[DFT-r2SCAN] BaCd2 (space group Imma): colour CIELAB (L*) = 82, colour CIELAB (a*) = 0.00, colour CIELAB (b*) = 6, colour CIELAB (C*) = 6
[DFT-r2SCAN] In2BNAs2 (space group #156): lowest optical phonon at the zone centre (negative if imaginary) = 36.71 cm⁻¹
[DFT-HSE06] RuIrCu2Al2 (space group #42): volume = 13.5 Å³/atom
[DFT-r2SCAN] CsAgHfF6 (space group #149), sheared by +6.75% between the [1-100] and [11-20] axes: energy relative to the unstrained cell = 0.971 meV/atom, shear stress = 0.236 GPa
[DFT-r2SCAN] Cs8Ga11Cl (space group #167): mean Bader charge (Cs) = 0.71 e, mean Bader charge (Ga) = -0.44 e, mean Bader charge (Cl) = -0.87 e
[r2SCAN+rVV10] amorphous germanium-antimony-tellurium (14 at.% Ge, 5 at.% Sb and 81 at.% Te) (remark: a learned potential made the glass): harmonic heat capacity (500 K) = 0.207 J/(g K), harmonic heat capacity (600 K) = 0.207 J/(g K)
[DFT-r2SCAN] TiMn2Co5 (space group #139): bulk modulus = 147 GPa
[DFT-HSE06] ZnBe2Se3 (space group Cc), Be 1s core level: binding energy from the valence band top = 111.91 eV
[r2SCAN+rVV10] AgBi2SbTe4 (space group #10): unscreened plasma energy of free electrons = 6.25 eV, least unscreened plasma energy over polarisations = 6.03 eV, lowest plasmon = 15.76 eV, plasmonic quality −ε1/ε2 at 633 nm = 0.52, sunlight absorbed by an opaque piece = 27 %, daylight through a 10 nm film = 13 %
[PBE0] monoclinic HfO2 (space group P21/c), In on Hf's site next to Mg on Hf's site (remark: the host may rearrange around In_Hf–Mg_Hf(0); the host may rearrange around Mg_Hf(+1)): binding energy (positive if they attract) (In_Hf(-1) + Mg_Hf(+1) → In_Hf–Mg_Hf(0)) = 0.91 eV
[r2SCAN+SOC] Ru2MnAl (space group #225): orbital moments (spins along [1 −1 0], Ru) = 0.006 μB
[HSE06+SOC] ZrSeS (space group #156), hole transport: highest power factor over relaxation time (300 K) = 8.5 ×10¹⁰ W/(m K² s), highest power factor over relaxation time (600 K) = 25 ×10¹⁰ W/(m K² s), highest power factor over relaxation time (900 K) = 45 ×10¹⁰ W/(m K² s)
[MS-B86bl] Zr2TiSe3H3I3 (space group #8): mean electron mass = 0.99 m_e
[Boltzmann equation in r2SCAN+rVV10] aluminum antimonide (space group #186), temperature: 300: mean lattice thermal conductivity in r2SCAN with dispersion forces at 300 K = 42.0 W/(m K), lattice thermal conductivity in its worst direction at 300 K by the Boltzmann equation in r2SCAN = 33.40 W/(m K), ratio of the best direction's lattice thermal conductivity to the worst's at 300 K by the Boltzmann equation in r2SCAN = 1.39, mean width of the phonons, as a share of their frequency, at 300 K by the Boltzmann equation in r2SCAN = 0.19 %, share of the lattice thermal conductivity that is tunnelling between modes at 300 K by the Boltzmann equation in r2SCAN = 0.29 %; vs experiment: AlSb (F-43m): thermal conductivity = 56 W/(m K) (300 K)
[DFT-r2SCAN] AgAuCdSiS4 (space group #82) (remark: doubtful): mean electronic relative permittivity = 6.810, long-wavelength refractive index (mean over directions) = 2.610
[r2SCAN+U] Cr3W(PO4)6 (space group #1): shear modulus = 47.1 GPa, Young's modulus = 113 GPa, Poisson ratio = 0.19, density = 3.52 g/cm³, hydrostatic bulk modulus = 61.5 GPa, universal anisotropy index = 0.47
[HSE06+SOC] SrCd2P2 (space group #164), hole transport: Seebeck coefficient at 300 K (doping 1e+18 per cm³) = 456 μV/K, Seebeck coefficient at 300 K (doping 1e+19 per cm³) = 272 μV/K, Seebeck coefficient at 300 K (doping 1e+20 per cm³) = 126 μV/K, Seebeck coefficient at 300 K (doping 1e+21 per cm³) = 35 μV/K
[r2SCAN with HSE06 band edges] Ga4AsP3 (space group #215), Si at the Ga position (SiGa): transition level above valence band (+1/0) = 1.91 eV, transition level below conduction band (+1/0) = 0.03 eV
[DFT-HSE06] amorphous Hf2Si2N2O5, Mn at the Si position (MnSi), avg. over sites (remark: this method missed its lab check in oxides; a learned potential made the glass): vertical level above valence band (charge +1 to 0) = 2.30 eV, vertical level above valence band (charge 0 to -1) = 2.44 eV, vertical level below conduction band (charge 0 to -1) = 1.97 eV, vertical level above valence band (charge -1 to -2) = 3.67 eV, vertical level below conduction band (charge -1 to -2) = 0.71 eV
[DFT-r2SCAN] Ag2AlS3 (space group Imm2): interband ε2 (0.5 eV) = 14, interband ε2 (0.75 eV) = 25, interband ε2 (1 eV) = 7.3, interband ε2 (1.25 eV) = 3.8, interband ε2 (1.5 eV) = 0.76, interband ε2 (2 eV) = 0.72
[DFT-r2SCAN] Ge7Si3 (space group Cm): lattice constant a = 13.13 Å, lattice constant b = 3.959 Å, lattice constant c = 9.694 Å
[HSE06+SOC] Al5O3N3 (space group #25), conduction electrons: highest power factor over relaxation time (300 K) = 5.5 ×10¹⁰ W/(m K² s), highest power factor over relaxation time (600 K) = 19 ×10¹⁰ W/(m K² s), highest power factor over relaxation time (900 K) = 38 ×10¹⁰ W/(m K² s)
[DFT (LDA)] WC-type molybdenum mononitride (space group #187): density of states within about 0.2 eV of the Fermi level = 0.519 states/eV per atom, mean Fermi velocity = 6.532 10⁵ m/s
[r2SCAN+rVV10] SrMg2N2 (0001)/Ge2Sb2Te5 (0001): work of separation = 0.49 J/m², shortest distance across = 2.97 Å, interface dipole = -0.73 eV